Calculations on CaFe3Si4O12 (C2) with r2SCAN+U yield a nearest neighbours (Si–O) of 1.59 Å, a nearest neighbours (Fe–O) of 2.02 Å and a nearest neighbours (Ca–O) of 2.28 Å.
With r2SCAN, we obtain for orthorhombic CuGe₄Hf₂ (Cmcm) a reflectance (450 nm) of 50 %, a reflectance (550 nm) of 57 %, a reflectance (633 nm) of 58 % and a reflectance (650 nm) of 58 %.
With PBEsol, we obtain for Np2S5 (P42/nmc) a formation energy of -1.15 eV per atom.
Calculations on tetragonal CdPb₄S₅ (I4/mmm) with evGW@r2SCAN yield a theoretical smallest direct gap of 1.350 eV.
Calculations on orthorhombic AlAuNb₄ (Cmmm) with r2SCAN yield an elastic constant (C44) of 66.0 GPa, an elastic constant (C55) of 58.4 GPa and an elastic constant (C66) of 73.9 GPa.
Calculations on amorphous Y₁₁Hf₁₀.₆Al₉.₅La₆.₈O₆₂.₁ with r2SCAN+rVV10 (remark: a learned potential made the glass) yield a harmonic heat capacity (100 K) of 0.159 J/(g K), a harmonic heat capacity (150 K) of 0.237 J/(g K), a harmonic heat capacity (200 K) of 0.297 J/(g K), a harmonic heat capacity (250 K) of 0.342 J/(g K), a harmonic heat capacity (300 K) of 0.374 J/(g K) and a harmonic heat capacity (400 K) of 0.416 J/(g K).
With r2SCAN+rVV10, we obtain for tetragonal BeK₂SnTe₄ (I4̄2m) a formation energy of -0.72 eV per atom.
With r2SCAN, we obtain for a (001)-oriented surface of monoclinic F₉In₂Nb₃ (C2/m) (top layer 2 In, then 5 F) a tensile surface stress averaged over directions of 0.2 N/m.
With r2SCAN+rVV10, we obtain for triclinic C₁₈H₁₂Br₂N₂Pd (P1̄) an electron mass (at 5° from c) of 2.3 m_e, an electron mass (at 8° from the normal to the ac plane) of 10 m_e and an electron mass (at 5° from the normal to the bc plane) of 33 m_e.
With r2SCAN+rVV10, we obtain for monoclinic Zn₃(PO₄)₂·8H₂O (C2/m) an energy above hull of 0.0 meV/atom, a cohesive energy of 4.04 eV/atom and a density of 3.04 g/cm³.
With PBEsol+DMFT, we obtain for trigonal Nb₂Se₆Sr (P3̄1m) a largest lasting moment of a d shell in the paramagnet of 0.000 μB and a largest instantaneous moment of a d shell of 1.635 μB.
With r2SCAN+rVV10, we obtain for Be(SCN)2 (P-4m2) a volume of 15.0 Å³ per atom.
Calculations on tetragonal Ag₂P₂Sr (I4/mmm) with r2SCAN yield a permittivity at 633 nm (ε1) of 6.7 and a permittivity at 633 nm (ε2) of 12.
With r2SCAN, we obtain for orthorhombic AlAuPd (Cmcm) a states at the Fermi level per eV per atom of its element (Pd 4d) of 0.19, a states at the Fermi level per eV per atom of its element (Au 5d) of 0.073 and a states at the Fermi level per eV per atom of its element (Al 3p) of 0.28.
With r2SCAN, we obtain for AgBi2PtO6 (R3) an electrons per atom (filled shells, Pt 5d) of 7.5, a band centre from the Fermi level (filled shells, Pt 5d) of -4.50 eV, an electrons per atom (filled shells, O 2p) of 4.9 and a band centre from the Fermi level (filled shells, O 2p) of -3.91 eV.
Calculations on a substitutional O impurity at the I site in orthorhombic PbIBr (lead bromide iodide) (Pnma) (at the chemical potential limit most favorable to the defect) with r2SCAN+rVV10 with HSE06 band edges (remark: further charges may be stable) yield a formation energy with Fermi level in mid gap of 1.80 eV.
Calculations on cubic Si₄V (Im3̄m) with PBEsol+DMFT yield a largest lasting moment of a d shell in the paramagnet of 0.130 μB, a largest instantaneous moment of a d shell of 1.812 μB and a mass enhancement of the quasiparticles of 1.088.
Calculations on the (110) surface of TmPdGa2 (Cmcm) (ending in 2 Ga over Pd) with r2SCAN yield a surface energy of 1.59 J/m².
Calculations on a film of MoSi₂ (001) [I4/mmm] on K₂Te (110) [Fm3̄m] with r2SCAN+rVV10 (remark: this method failed a lab check: work of separation) yield a work of separation of 0.590 J/m².
Calculations on hexagonal AgBiSr (P6̄m2) with HSE06 yield a volume of 31.4 Å³ per atom. When AgBiSr (P63/mmc) is measured, the volume is 29.10 Å³/atom (diffraction).
Calculations on hexagonal GaMn₃Ti₂ (P6₃/mmc) with r2SCAN yield a quadrupole coupling size (Mn) of 25.2 MHz, a highest NQR line (Mn) of 7.08 MHz, a field gradient Vzz (Ga) of -5.15 ×10²¹ V/m², a field gradient's asymmetry (Ga) of 0.10, a quadrupole coupling size (Ga) of 21.3 MHz and a highest NQR line (Ga) of 10.7 MHz.
With PBEsol, we obtain for tetragonal MnNb₈ (I4/mmm) a lowest optical phonon at the zone centre (negative if imaginary) of 101.7 cm⁻¹.
Calculations on cubic Ga₂HTi₆ (Fm3̄m) with r2SCAN yield a formation energy of -0.41 eV per atom.
With r2SCAN, we obtain for rutile tungsten dioxide (P4₂/mnm) a formation energy of -2.02 eV per atom. When WO2 (P21/c) is measured, the formation enthalpy is -134 kcal/mol.